Simulation summary

With r²SCAN, we obtain for Mg(ClO4)2 in P-3, No. 147 a density of 2.50 g/cm³, an energy above competing phases of 81 meV/atom and a cohesive energy of 2.99 eV/atom. Measurements on Mg(ClO4)2 (P21/c) find a density of 2.6 g/cm³ (given as specific gravity).
Calculations on ScNiSi in Pnma, No. 62 with r2SCAN+rVV10, for the best-conducting or the mean polarisation yield an energy of the lowest plasmon for the best-conducting or the mean polarisation of 17.06 eV.
Calculations on MnMoO4 in Cmcm, No. 63 with GGA-PBE yield a density of 4.15 g/cm³ and a cohesive energy of 5.63 eV/atom. As measured, MnMoO4 (C2/m) has a density of 4.05 g/cm³.
With WC, we obtain for Sr2NCl in R-3m (-3% biaxial strain in the (0001) plane) a computed smallest direct gap of 1.814 eV.
Calculations on an isolated sheet of Bi2S3 (two layers, parallel, S over a deeper S) with PBE+D3(BJ) yield a binding energy of the two layers of 0.344 J/m².
Calculations on Na3BP2 in C2/c with r2SCAN+rVV10 yield a formation energy of -0.43 eV/atom.
With GGA-PBE, we obtain for Li2O in Fm-3m (+2.25% shear strain between [001] and [110]) a lowest optical phonon at the zone centre (negative if imaginary) of 412.9 cm⁻¹.
With r2SCAN+rVV10, we obtain for LuYO2I2 in R3m a density of 6.67 g/cm³, an energy above competing phases of 79 meV/atom and a cohesive energy of 5.84 eV/atom.
With HSE, we obtain for CsPSO6 in P21, No. 4 a computed least direct gap of 7.06 eV.
With PBE+D3, we obtain for LiMg2Ga in Fm-3m, No. 225 a density of states within about 0.2 eV of the Fermi level of 0.279 states/eV per atom and a mean Fermi velocity of 6.845 10⁵ m/s.
Calculations on defect chalcopyrite HgAl2Se4 in I-4 with a fit to the RPA's screening (on r2SCAN's bands) yield an inverse range of the screening of 1.19 Å⁻¹.
With r²SCAN, we obtain for NaTiSb in P4/nmm, No. 129 a density of 4.28 g/cm³, an energy above competing phases of 54 meV/atom, a cohesive energy of 3.30 eV/atom and a states at Fermi level of 0.34 per eV per atom.
Calculations on zinc-blende CdS in F-43m, No. 216 with GGA-PBE yield a formation energy of -0.66 eV/atom. Measurements on CdS (F-43m) find a formation enthalpy of -148 kJ/mol (at 298 K, by oxide melt solution calorimetry).
With r2SCAN, Reuss's bound at 300 K, we obtain for BaPb(BO3)2 in R-3, No. 148 a Reuss bulk modulus at 300 K by r2SCAN of 89 GPa.
Calculations on TaRu3 in Fm-3m, No. 225 with r²SCAN yield a magnetic moment of 0.98 μB/atom.
Calculations on ScAlN2 in R-3m, No. 166 (-2.4% biaxial strain in the (0001) plane) with LAK yield a computed smallest direct gap of 3.266 eV.
Calculations on ThCuGa in P63mc with r²SCAN yield a shear modulus of 51.9 GPa and a Young's modulus of 133 GPa.
With r²SCAN, we obtain for In2IBr in Pmma, No. 51 a density-of-states mass of the electrons of 0.44 mₑ, an electron mass in the lightest direction of 0.17 mₑ, an electron mass in the heaviest direction of 0.47 mₑ, an electrons' distance to the next band at their edge of 0.92 eV, a density-of-states mass of the holes of 0.85 mₑ and a hole mass in the lightest direction of 0.12 mₑ.
Calculations on MnUNS in P4/nmm, No. 129 with r2SCAN+rVV10 yield a formation energy of -1.34 eV/atom.
Calculations on LiBiO2 in C2/c, No. 15 with r²SCAN yield an electronic permittivity by r2SCAN of 4.50.
Calculations on TlAuS2 in Cmcm, No. 63 (no spin) with r2SCAN+rVV10 yield a density of 6.87 g/cm³ and a cohesive energy of 3.22 eV/atom.
Calculations on LiSnO(OH) in Pmn21, No. 31 with optB86b-vdW yield a magnetic moment of 0.00 μB/atom.
Calculations on KF3 in Pnnm, No. 58 with r2SCAN+rVV10 yield a density of 2.46 g/cm³ and a cohesive energy of 2.49 eV/atom.
With HSE, we obtain for TiSiO4 in Cmmm, No. 65 a computed band gap of 2.65 eV.